Simulation summary

Ba2La3Ti3O12 [P4/mmm] by GGA-PBE => heat of formation -3.13 eV per atom
AuCu3-type YIn3 [Pm-3m], +1% biaxial strain in the (001) plane, other dimensions held by PET-OMat-S (machine-learned potential) => lowest Γ-point phonon frequency excluding acoustic modes (imaginary reported as negative) 82.51 cm-1
1T-HfS2, two-dimensional crystal, 1-layer slab by vdW-DF2 => cleavage energy 0.29 J m-2
BeHgS2 [P-4m2] by LDA => lowest Γ-point phonon frequency excluding acoustic modes (imaginary reported as negative) 70.88 cm-1
Sr6ThO8 [Cmmm] by r²SCAN => volumetric mass density 5.35 g/cm^3, energy relative to competing phases 82 meV atom⁻¹, cohesive energy E_c 5.77 eV per atom
LaNi4Al [Cmmm] by r²SCAN => net magnetization 0.00 Bohr magnetons per atom
Ba2AgO2I2 [I4/mmm] by r²SCAN+rVV10 => atomic volume 26.1 A^3/atom
ZnTe [F-43m], +3% biaxial strain in the (001) plane by PBEsol on HSE06 bands with spin–orbit coupling => electron mobility averaged over all directions at 300 K 1357 cm2/V·s, μ_n (∥ strain plane, avg., 300 K) 1349 cm2/V·s, electron mobility perpendicular to the strained plane at 300 K 1371 cm2/V·s, μ_h (300 K, directional average) 258.9 cm2/V·s, average hole mobility in the strained plane at 300 K 210.3 cm2/V·s, hole mobility μ_h normal to the plane of strain at 300 K 356.0 cm2/V·s [expt.: unstrained ZnTe (F-43m): hole mobility = 100 cm²/(V s) (298 K); unstrained ZnTe (zincblende, F-43m): electron mobility = 330 cm²/(V s)]
AgCuIn2 [P-3m1] by PET-OMat-S (machine-learned potential) (remark: without LO-TO splitting) => highest-frequency Γ mode without LO–TO splitting 181 cm-1
GeScSbSe4 [R3m], two-dimensional crystal, 2 ML by PBE+D3(BJ) => cleavage energy 0.41 J m-2
InAlF4 [C222_1] by GGA-PBE => volumetric mass density 2.53 g/cm^3, energy relative to competing phases 50 meV atom⁻¹, cohesive energy E_c 4.59 eV per atom
K2MnSbCl [P4/nmm] by r²SCAN+rVV10 => energy separation between the highest and second-highest valence bands at the VBM k-point 0.00 eV, closest approach in energy of the next band to the lowest conduction band in the vicinity of the CBM 0.15 eV, smallest energy separation to the next band among states near the valence band maximum 0.00 eV, energy separation between the CBM and the opposite-spin conduction band edge 0.00 eV, magnitude of the exchange splitting of the valence band edge 0.00 eV
2H-LiNbS2, uniaxially strained by -1% along [0001] by GGA-PBEsol => mean lateral strain ε_lat 0.172 %
MnRh2TiTe2 [I-42d] by r²SCAN => net magnetization 0.00 Bohr magnetons per atom
LaRuP [P4/nmm] by r²SCAN+rVV10 => volumetric mass density 6.93 g/cm^3, energy relative to competing phases 110 meV atom⁻¹, cohesive energy E_c 5.93 eV per atom, electronic DOS g(E_F) 0.09 per eV per atom
1T-TaS2, two-dimensional crystal, 4 ML by optB88-vdW => DOS within ~0.2 eV of E_F 0.520 states/eV per atom
PbHfF6 [P-31c] by HSE => computed minimum direct band gap 7.17 eV, volumetric mass density 5.36 g/cm^3, energy relative to competing phases 19 meV atom⁻¹
rock-salt SrO [Fm-3m], ε_biax = -0.5% in the (111) plane by PET-MAD-S 1.6+D3(BJ) (machine-learned potential) => strain energy E_s 0.565 meV atom⁻¹, mean in-plane stress σ_∥ (positive = tensile) -1.003 GPa
Ta5C4 [P-3m1] by GGA-PBE => computed E_gap 0.00 eV
AgCdPS4 [I-4] by r²SCAN+rVV10, averaged at 300 K => mean hole effective mass m_h* 0.978 m₀
EuPO4 [I41/amd] by r²SCAN => volumetric mass density 5.40 g/cm^3, cohesive energy E_c 5.79 eV per atom
Cu4BrCl3 [P-43m] by GGA-PBEsol => K_0 60 GPa
ZrGeAs [P4/nmm] by r²SCAN => computed E_gap 0.00 eV
Li3MgNi4O8 [P2/m] by r²SCAN => atomic volume 8.6 A^3/atom
fluorite CdF2, P = 6 GPa by GW (G₀W₀@PBE) => computed lowest direct bandgap 6.377 eV [expt.: CdF2 (Fm-3m) at ambient pressure: smallest direct gap = 8.7 eV]
Li6AuZn [Pm-3] by PBEsol, Reuss's bound at 300 K => PBEsol Reuss bulk modulus K_R at 300 K 26.1 GPa
GaAs–GaP alloy (30% GaP) doped with Be to 10^16.6 cm⁻³ and grown at 720 °C at anion share 0.4 by VASP (PBEsol) (remark: an upper limit) => log₁₀ of the concentration of compensating charges in cm⁻³ 12
InGaS2, two-dimensional crystal by r²SCAN+D3(BJ) (remark: doubtful) => IP 6.80 eV
InZrF6 [Fm-3m] by r²SCAN => computed minimum direct band gap 0.85 eV
AlB2N2P [I-4m2], uniaxially strained by -3.6% along [100] by rev-vdW-DF2 => average electron effective mass 0.34 m₀
KIrSe2 [R-3m] by HSE => computed E_gap 1.94 eV
K2B2S3O13 [C2] by HSE => computed E_gap 7.75 eV